{"compound": "Ba7Al16SnO32", "space_group": "P3", "method": "r2SCAN0", "energy of formation [eV/atom]": -3.29}
{"compound": "LaPrNi4In2", "space_group": "C2/m", "method": "MACE-MPA-0 (machine-learned potential)", "energy of formation [eV/atom]": -0.41}
{"compound": "hafnium germanate", "space_group": "C2/m", "method": "r²SCAN", "energy of formation [eV/atom]": -2.70}
{"compound": "TiTaCr2C4", "space_group": "R-3m", "method": "GGA-PBEsol", "energy of formation [eV/atom]": -0.32}
{"compound": "Cs12LiAg5BiTa5Te24", "space_group": "F222", "method": "r²SCAN", "energy of formation [eV/atom]": -0.82}
{"compound": "Ba2MgAs2", "space_group": "Cmc21", "method": "r2SCAN+D3(BJ)", "remark": "doubtful: it includes the strain energy of another functional's geometry", "energy of formation [eV/atom]": -1.27}
{"compound": "Hf2WAlGa2", "space_group": "C2/m", "method": "HSE", "energy of formation [eV/atom]": -0.39}
{"compound": "ScAlCO", "space_group": "P63mc", "method": "r²SCAN", "energy of formation [eV/atom]": -1.93}
{"compound": "GaSi3C3N", "space_group": "Pm", "method": "GGA-PBEsol", "energy of formation [eV/atom]": -0.38}
{"compound": "tin(II) tetrachloroaluminate", "space_group": "C2/c", "method": "r2SCAN+rVV10", "energy of formation [eV/atom]": -1.67}
{"compound": "CdI2-type zirconium ditelluride", "method": "r2SCAN+rVV10", "energy of formation [eV/atom]": -1.05, "expt.": "formation enthalpy -294.1 kJ/mol (powder, 298.15 K, fluorine combustion calorimetry)"}
{"compound": "yttrium(III) telluride", "space_group": "R-3c", "method": "GGA-PBEsol", "energy of formation [eV/atom]": -1.37}
{"compound": "CaAgF3", "space_group": "R3c", "method": "r²SCAN", "energy of formation [eV/atom]": -2.94}
{"compound": "protactinium tetrafluoride", "space_group": "P-421c", "method": "r²SCAN", "energy of formation [eV/atom]": -4.13}
{"compound": "Zr2PdCu3Al2", "space_group": "P3m1", "method": "r²SCAN", "energy of formation [eV/atom]": -0.51}
{"compound": "RbS3Br", "space_group": "R3m", "method": "LAK", "energy of formation [eV/atom]": -0.46}
{"compound": "Sr5CaSe6", "space_group": "C2/m", "method": "r2SCAN+rVV10", "energy of formation [eV/atom]": -2.37}
{"compound": "SrZn2Sn2", "space_group": "P21/m", "method": "HSE", "remark": "doubtful: it includes the strain energy of another functional's geometry", "energy of formation [eV/atom]": -0.38}
{"compound": "C6H5Cl3KNO5Ru", "space_group": "P-1", "method": "r2SCAN+rVV10", "energy of formation [eV/atom]": -0.68}
{"compound": "La2Co2Ga", "space_group": "Immm", "method": "r²SCAN", "energy of formation [eV/atom]": -0.16}
{"compound": "Ti3MoRh2", "space_group": "P4/mmm", "method": "r²SCAN", "energy of formation [eV/atom]": -0.65}
{"compound": "La3CrS6", "space_group": "Pnnm", "method": "r²SCAN", "energy of formation [eV/atom]": -2.14}
{"compound": "LaRhPdGe2", "space_group": "P4/nmm", "method": "r²SCAN", "energy of formation [eV/atom]": -0.92}
{"compound": "NaInS", "space_group": "Cmcm", "method": "GGA-PBEsol", "energy of formation [eV/atom]": -0.75}
{"compound": "Li2MoO3(TeO3)", "space_group": "P21/c", "method": "PBE+D3", "energy of formation [eV/atom]": -1.84}
{"compound": "CoRh2", "space_group": "P-3m1", "method": "r²SCAN", "energy of formation [eV/atom]": 0.04}
{"compound": "Ge3MoN3", "space_group": "P21/c", "method": "r²SCAN", "energy of formation [eV/atom]": -0.18}
{"compound": "KSbSe2", "space_group": "P-1", "method": "AM05", "energy of formation [eV/atom]": -0.68}
{"compound": "ordered Cs2NaP0.5As0.5", "space_group": "P-6m2", "method": "PET-OMAD-S (machine-learned potential)", "energy of formation [eV/atom]": -0.30}
{"compound": "AgSnBi", "space_group": "I4mm", "method": "BEEF-vdW", "energy of formation [eV/atom]": 0.08}
{"compound": "Sc3AuAl3Ge2", "space_group": "P-62m", "method": "r²SCAN", "energy of formation [eV/atom]": -0.73}
{"compound": "NaTePO5", "space_group": "P-1", "method": "MACE-MPA-0 (machine-learned potential)", "energy of formation [eV/atom]": -1.98}